DFT results

orthorhombic lanthanum chromite was studied in HSE06, where its sizes of the largest moments within atomic spheres (Cr) equals 2.41 μB. Experiment gives LaCrO3 (Pnma) an ordered moment of 2.8 μB (for Cr, give or take 0.2).
KFe₃(CO₃)₄ (space group C2) was studied in HSE06, where its sizes of the largest moments within atomic spheres (Fe) equals 4.05 μB.
Cs₂NiAuO₄ (space group Fdd2) was studied in HSE06, where its sizes of the largest moments within atomic spheres (Ni) equals 0.79 μB and its sizes of the largest moments within atomic spheres (O) equals 0.11 μB.
Na₂Ag₃OsO₆ (space group C2/m) was studied in HSE06, where its sizes of the largest moments within atomic spheres (Os) equals 0.42 μB.
Within HSE06, C₄H₂₀MnN₂O₁₀S₂ (space group P1̄) is found to have a sizes of the largest moments within atomic spheres (Mn) of 4.30 μB.
Bi₂MgVO₆ (space group P2₁/c) was studied in HSE06, where its sizes of the largest moments within atomic spheres (V) equals 0.79 μB.
Within HSE06, InCrAsO₆ (space group P4₂nm) is found to have a sizes of the largest moments within atomic spheres (Cr) of 1.76 μB.
PbMnO(BO₃) (space group Pnma) was studied in HSE06, where its sizes of the largest moments within atomic spheres (Mn) equals 3.31 μB.